The element thulium has an ionization energy of 597 kJ/mol.

For ytterbium, the ionization energy is 603 kJ/mol.

The ionization energy of lutetium is 524 kJ/mol.

Hafnium has an ionization energy of 659 kJ/mol.

The ionization energy of the tantalum atom is 728 kJ/mol.

Tables give the ionization energy of tungsten as 759 kJ/mol.